Computed values

amorphous 53.8Ga2O3·46.2ZnO was studied in r²SCAN with HSE06's shift (remark: a learned potential made the glass), where its n(633 nm) equals 1.916.
Within r²SCAN, against HSE06's band edges, the P_S defect in GaBe2LiS4 in I-4, no. 82 is found to have a donor ionization energy of 2.64 eV, an acceptor level above the VBM of 1.99 eV, a depth ΔE of the deepest defect level from the closer of Ec and Ev of 1.99 eV, an acceptor PL peak energy of 1.48 eV and a classical capture barrier of 0.86 eV.
Within AFQMC on cohesion (against r²SCAN+rVV10), Cu2HgBr4 in I-42m is found to have a ΔE_coh (AFQMC − DFT) of -0.12 eV atom⁻¹.
Within r²SCAN+rVV10, SnInS2Br in P21/m, no. 11 is found to have a closest In–S contact distance of 2.47 Å, a closest In–Br contact distance of 2.53 Å and a closest Sn–S contact distance of 2.65 Å.
Mg3CaSi4O12 in C2, no. 5 was studied in r²SCAN, where its second-order elastic constant C11 equals 202 GPa, its second-order elastic constant C12 equals 66.8 GPa, its second-order elastic constant C13 equals 52.3 GPa, its second-order elastic constant C22 equals 161 GPa, its second-order elastic constant C23 equals 63.6 GPa and its second-order elastic constant C33 equals 289 GPa.
MnCeRbSe3 in Cmcm, no. 63 was studied in r²SCAN+rVV10, where its effective mass of electrons along the crystallographic c axis equals 3.2 m_e.
Within HSE, Zn2Mg4S3Te3 in P3m1, no. 156 is found to have a calculated energy band gap of 2.26 eV.
Within r²SCAN+rVV10, CrLiCs2S4 in Fddd, no. 70 is found to have a ħω_p of 0.90 eV, an rms Fermi velocity ⟨v_F²⟩^(1/2) of 1.34 ×10⁵ m/s, a ρλ of 90.0 ×10⁻¹⁶ Ω m², a ħω_p,min of 0.53 eV, a max. plasma freq. of 1.32 eV and a resistivity–mean free path product along the best axis of 46.8 ×10⁻¹⁶ Ω m².
Within GGA-PBEsol, the (001) surface of CaV2O6 in C2/c (5.6 Å film) is found to have a calculated direct gap Eg,dir of 2.739 eV.
HfPaAcS6 in P-31c, no. 163 was studied in r²SCAN+rVV10, where its volume per atom equals 27.1 Å³ per atom.
amorphous Si63Li25Na12 oxide was studied in r²SCAN+rVV10 (remark: a learned potential made the glass), where its volumetric mass density equals 2.30 g cm⁻³.
Within r²SCAN, olivine-type ErNaGeO4 is found to have a 2p orbital population per O atom (occupied states) of 5.0 and a mean energy of the filled oxygen 2p states measured from the valence band edge of -1.65 eV.
Within r²SCAN, CrV3Zr4Ge4 in C2/m, no. 12 (at 5 GPa) is found to have a min. optical phonon freq. at Γ (imag. as negative) of 53.57 1/cm.
ZnBaO2 in P3121, no. 152 ([1-100] axis strained uniaxially by -2%) was studied in r²SCAN+rVV10, where its volume per atom equals 16.5 Å³ per atom. Measurements on unstrained ZnBaO2 (P3121) find a volume of 16.84 Å³/atom (diffraction).
PuPbAgCl6 in P42nm, no. 102 was studied in r²SCAN+U, where its 5f orbital population per Pu atom (occupied states) equals 5.2, its mean energy of the filled plutonium 5f states measured from the valence band edge equals -0.48 eV, its 3p orbital population per Cl atom (occupied states) equals 5.4 and its mean energy of the filled chlorine 3p states measured from the valence band edge equals -2.70 eV.
YbMg2Sb2 in P-3m1 was studied in r²SCAN + spin-orbit coupling (remark: The undoped crystal's own electrons and holes change the coefficient by 10 μV/K or more up to 10²¹ per cm³ at 300 K, up to 10²¹ at 600 K and up to 10²¹ at 900 K, and the second set's often at heavier doping and lower temperature too. Those values, of which some even have their sign reversed, hang on the overlap, and on giving electrons and holes the same relaxation time. r2SCAN can close a real gap. HSE06 gives these bands a gap of 0.65 eV; The holes are so heavy that they may hop rather than move in bands, which the calculation assumes), where its intrinsic Seebeck coefficient at 300 K equals -62 uV/K, its intrinsic Seebeck coefficient at 600 K equals -76 uV/K and its intrinsic Seebeck coefficient at 900 K equals -81 uV/K.
SnTa5 in Cmmm, no. 65 was studied in r²SCAN, where its volume per atom equals 18.5 Å³ per atom.
Within r²SCAN, Zn9Pt2Sr in I41/amd, no. 141 is found to have a reflectance at 450 nm of 56 %, a reflectance at 550 nm of 63 %, a reflectance at 633 nm of 68 % and a reflectance at 650 nm of 68 %.
Within r²SCAN, SiO2 in C2/c is found to have an effective mass mn* for electrons 4° away from [10−1] of 0.54 m_e and a me* perpendicular to that axis of 0.55 m_e.
LaCoAl4 in Cmcm was studied in r²SCAN, where its spectral position of the reflectivity minimum equals 660 nm and its reflectivity at the dip equals 53 %.
AuPt2Hf in Pmmn, no. 59 was studied in r²SCAN, where its density of states at the Fermi energy including spin-orbit interaction equals 0.36 per eV per atom.
Within r²SCAN, UIrGa5 in P4/mmm is found to have an electronic density of states at the Fermi level N(EF) of 0.18 per eV per atom.
Within LDA, CaAt2 in P-3m1 (+1% biaxial strain in the (0001) plane) is found to have a harmonic average of the effective mass of holes over crystal directions of 0.560 m_e.
ZnMgLi2N2 in R3m, no. 160 was studied in r²SCAN, where its min. optical phonon freq. at Γ (imag. as negative) equals 203.5 1/cm, its mean electronic dielectric constant ε∞ equals 5.314 and its polarization-averaged long-wavelength refractive index equals 2.305.